First-principles data

Experimentally, Ca3SiO (Pnma) at ambient pressure has a volume of 20.98 Å³/atom (diffraction). PET-OMat-S (machine-learned potential) gives Ca3SiO (space group Pnma) (at 4.5 GPa) a cell volume per atom of 19.8 Å³ per atom.